Calculated properties

* LiZn(CO$_{3}$)(OH) (space group Pmn2$_{1}$): r2SCAN bandgap (r2SCAN, SOC not included) 4.51 eV
* lithium bismuth phosphide (Li$_{6}$BiP) (space group R$\bar{3}$m): r2SCAN bandgap (r2SCAN, SOC not included) 0.95 eV
* scandium indium molybdenum oxide (ScInMo$_{2}$O$_{8}$) (space group P$\bar{3}$m1): r2SCAN bandgap (r2SCAN, SOC not included) 2.97 eV
* monoclinic CeRb$_2$Cl$_8$ (space group C2/m, monoclinic): r2SCAN bandgap (r2SCAN, SOC not included) 1.47 eV
* strontium tin selenide (SrSn$_{2}$Se$_{3}$) (space group Immm): r2SCAN bandgap (r2SCAN, SOC not included) 0.73 eV
* C$_{15}$H$_{11}$BrO$_{3}$S (space group P$\bar{1}$): r2SCAN bandgap (r2SCAN, SOC not included) 3.20 eV
* C$_{10}$H$_{14}$BrN$_{3}$O$_{2}$ (space group Cc): r2SCAN bandgap (r2SCAN, SOC not included) 2.86 eV
* zinc scandium sulfide (ZnSc$_{2}$S$_{4}$) (space group Pnma): r2SCAN bandgap (r2SCAN, SOC not included) 1.98 eV; vs experiment: ZnSc2S4 (Fd-3m): band gap = 2.07 eV (powder, diffuse reflectance)